Task: estimate the PBE result for body-centered cubic Nb.
Answer: bulk elastic modulus 171 GPa
Measurements on it find a bulk modulus of 171.8 GPa (bcc, single crystal).

Q: What does PBEsol give for VW2MoC4 (space group Pmm2)?
A: The lowest zone-center optical phonon frequency (negative if imaginary) is 173.1 cm-1, the electron-phonon coupling parameter is 0.387 and the electronic mean free path ℓ at 300 K is 6.809 nm.

Task: estimate the HSE06 result for Hg2SnF6 (space group R-3).
Answer: calculated minimum direct band gap 4.00 eV

Q: What does PBE give for the (001) surface of W2Mo5 (space group C2/m) (5.2 Å film) (remark: doubtful: it includes the strain energy of another functional's geometry)?
A: The E_surf is 3.34 J/m^2.

Q: What does PBEsol give for CsCl-type LiI?
A: The relative energy (rocksalt phase = 0) is 272.0 meV atom⁻¹.

Task: estimate the r²SCAN result for SrRu2Si2 (space group I4/mmm) (no spin).
Answer: density ρ 6.26 g/cc, cohesive energy (E_coh) 5.48 eV atom⁻¹ and DOS at EF 0.36 per eV per atom

Task: estimate the r2SCAN+rVV10 result for RbHgScF6 (space group Pmmm).
Answer: density ρ 4.30 g/cc, energy relative to competing phases 104 meV atom⁻¹ and cohesive energy (E_coh) 4.31 eV atom⁻¹

Q: What does PBEsol give for Hf2TiSiO8 (space group Cmm2)?
A: The ⟨ε∞⟩ is 5.246 and the n_avg (long-wavelength limit, mean over directions) is 2.290.

Q: What does PBE+D3(BJ) give for an isolated sheet of BiSbSe2Te (space group R3m) (1 layer)?
A: The cleavage energy Ecl is 0.45 J/m^2.

Q: What does PBEsol give for Mg2Al5 (space group I4/mmm) (+2.4% uniaxial strain along [110], other dimensions held)?
A: The mean nearest-neighbour distance is 2.890 Å, the minimum first-shell coordination distance d_min of Mg is 2.962 Å and the longest Mg–neighbour distance in the first coordination sphere is 3.043 Å.

Q: What does PBE give for MgMoO4 (space group F-43m)?
A: The volume per atom is 26.5 Å³/atom.
Experimentally, MgMoO4 (C2/m) has a volume of 13.23 Å³/atom (293 K, diffraction).

Q: What does HSE06 give for Te2O3F2 (space group P-1)?
A: The calculated E_gap is 4.66 eV.

Task: estimate the r2SCAN+rVV10 result for Nb3O5Cl5 (space group P1) (no spin).
Answer: density ρ 3.46 g/cc and cohesive energy (E_coh) 5.41 eV atom⁻¹

Q: What does PBE give for a neutral Tl-on-Cr antisite in Cr2Tl (space group I4/mmm) (27-atom cell)?
A: The N(E) within ~0.4 eV of EF is 0.917 states/eV per atom.

Q: What does HSE06 with spin-orbit coupling give for NaCu3Te2 (space group R-3m)?
A: The difference between the direct and fundamental band gaps (HSE06+SOC) is 0.00 eV and the HSE06 band gap reduction due to spin-orbit coupling is 0.27 eV.

Task: estimate the PBE result for LiMg2NTe (space group P4/mmm).
Answer: volume per atom 16.2 Å³/atom

Q: What does PBE give for Nb9C8S2 (space group P-3m1)?
A: The density ρ is 6.76 g/cc, the energy relative to competing phases is 30 meV atom⁻¹, the cohesive energy (E_coh) is 7.57 eV atom⁻¹ and the DOS at EF is 0.38 per eV per atom.

Q: What does r²SCAN give for 2H-LiTaS2?
A: The density ρ is 6.65 g/cc and the cohesive energy (E_coh) is 5.27 eV atom⁻¹.

Q: What does LDA give for Al (space group Fm-3m)?
A: The volume per atom is 15.8 Å³/atom.
In the lab, Al (Fm-3m) shows a volume of 16.41 Å³/atom (diffraction).

Task: estimate the r2SCAN+rVV10 result for Mg2AlTaO6 (space group Fm-3m).
Answer: lowest zone-center optical phonon frequency (negative if imaginary) -323.8 cm-1

Q: What does r²SCAN give for TaWTi2 (space group F-43m) (remark: doubtful)?
A: The lowest zone-center optical phonon frequency (negative if imaginary) is 139.8 cm-1.

Task: estimate the GLLB-SC result for fluorite CdF2.
Answer: directionally averaged hole effective mass (harmonic mean) 0.994 mₑ

Q: What does r2SCAN+rVV10 give for CsScSnSe4 (space group Pmma)?
A: The density ρ is 4.49 g/cc and the cohesive energy (E_coh) is 4.02 eV atom⁻¹.

Q: What does phonons alone in PBEsol, at 300 K give for NiZnSb (space group F-43m)?
A: The electron mean free path at 300 K is 13.2 nm.